Compound  Space group  System  experiment  Theory  Volume [Å³/atom]
SrSeO4  I41/a  -  SrSeO4 (P21/c): volume = 14.52 Å³/atom (diffraction)  r²SCAN+D4  13.8
C12H12AgN5O5S  P-1  -  -  r²SCAN+rVV10  9.9
Sn7Si5  #8  -  -  HSE06  30.7
Ir2NbTaLa  #119  -  -  r²SCAN  21.3
4H-Ag  #194  +1% [11-20] uniaxial strain  unstrained Ag (P63/mmc): volume = 18.04 Å³/atom (diffraction)  PBEsol  16.7
Al2Co7Fe2B8  #71  -  -  r²SCAN  8.5
infinite-layer CuSrO2  #123  -  -  PBEsol+D3(BJ)  12.7
Mn5Li7O12  #2  -  -  r²SCAN+U  8.7
SnRuPr  #62  -  -  r²SCAN  22.9
Ti2OF5  #139  -  -  r²SCAN  14.4
K3U2Se6  R-3c  -  -  r²SCAN+rVV10  31.1
Al2Ag5  #12  -  -  r²SCAN  16.6
Rh4CoV4  #139  -  -  r²SCAN  13.2
CuAgSeO4  #82  -  -  PBEsol  14.0
Zn2CaSrCl8  #82  -  -  PET-OMat-S (machine-learned potential)  25.3
Mg4NaAs3  #166  -  -  r²SCAN  23.1